Within PBEsol+DMFT, TaMo2VSi4 (#25) is found to have a coefficient of the T-linear term in the electronic heat capacity of 12.384 mJ/(mol K²).

niobium monoselenide (NbSe) (#187) was studied in PBEsol+DMFT, where its coefficient of the T-linear term in the electronic heat capacity equals 4.352 mJ/(mol K²).

Within PBEsol+DMFT, orthorhombic dichromium boride (Cr2B) (+1.2% equibiaxial strain in (001)) is found to have a coefficient of the T-linear term in the electronic heat capacity of 8.439 mJ/(mol K²). Measurements on Cr2B (Fddd) find a Sommerfeld coefficient of 11.1 mJ/(mol K²) (from 2 to 10 K, from the heat capacity, on a polycrystal).

Within PBEsol+DMFT, the (001) Hf2V2C3 surface (#12) (10.0 Å thick) is found to have a coefficient of the T-linear term in the electronic heat capacity of 20.552 mJ/(mol K²).

TaCo (#62) was studied in PBEsol+DMFT, where its coefficient of the T-linear term in the electronic heat capacity equals 3.698 mJ/(mol K²).

HfTiIr2Ag2Ga2 (#115) was studied in PBEsol+DMFT, where its coefficient of the T-linear term in the electronic heat capacity equals 13.184 mJ/(mol K²).

Within PBEsol+DMFT, Ti8CoPd3 (#123) is found to have a coefficient of the T-linear term in the electronic heat capacity of 27.95 mJ/(mol K²).

ZrV2GaN (#63) was studied in PBEsol+DMFT, where its coefficient of the T-linear term in the electronic heat capacity equals 11.515 mJ/(mol K²).

VFeCoGa (F-43m) (-0.8% uniaxial strain along [001]) was studied in PBEsol+DMFT, where its coefficient of the T-linear term in the electronic heat capacity equals 25.984 mJ/(mol K²).

Within PBEsol+DMFT, cubic perovskite SRO (SrRuO3) is found to have a coefficient of the T-linear term in the electronic heat capacity of 38.710 mJ/(mol K²). As measured, SrRuO3 (Pnma) has a Sommerfeld coefficient of 33 mJ/(mol K²).

HfTi3Au4 (#42) was studied in PBEsol+DMFT, where its coefficient of the T-linear term in the electronic heat capacity equals 54.144 mJ/(mol K²).

VGe (#198) was studied in PBEsol+DMFT, where its coefficient of the T-linear term in the electronic heat capacity equals 3.100 mJ/(mol K²).

Within PBEsol+DMFT, CoIr6Al (#123) (in the CoCu6Al lattice) is found to have a coefficient of the T-linear term in the electronic heat capacity of 13.344 mJ/(mol K²).

Within PBEsol+DMFT, TaMn2Ga (#123) is found to have a coefficient of the T-linear term in the electronic heat capacity of 62.32 mJ/(mol K²).

Ru9Mo (#187) was studied in PBEsol+DMFT, where its coefficient of the T-linear term in the electronic heat capacity equals 21.78 mJ/(mol K²).

Within PBEsol+DMFT, the (100) MgRh2Zn2 surface (#127) (3.4 Å thick) is found to have a coefficient of the T-linear term in the electronic heat capacity of 4.795 mJ/(mol K²).